Crystal & Symmetry & observed & Functional & Remark & Result \\
\hline
mercury selenide & No. 62 & HgSe (F-43m): volume = 28.15 Å³/atom (diffraction) & rVV10 & - & mean atomic volume 28.9 Å³ per atom \\
ordered In0.5Al0.5F3 & No. 163 & - & HSE06 & - & calculated band gap 7.57 eV \\
CsY3Te4 & R-3m & - & r2SCAN+rVV10 & - & energy above the convex hull of competing phases 19 meV per atom; DOS at the Fermi level 0.41 per eV per atom \\
β-brass (CuZn) & No. 221 & Debye temperature = 299 K & r²SCAN & metallic, and in good metals electrons carry most of the heat & electronic thermal conductivity from the Wiedemann–Franz law at 300 K 190 W/(m K); B/G 3.33; speed of longitudinal sound waves 4.70 km/s; transverse wave speed cT 2.18 km/s; Debye velocity 2.45 km/s; ΘD 315 K; κph,min 0.94 W/(m K) \\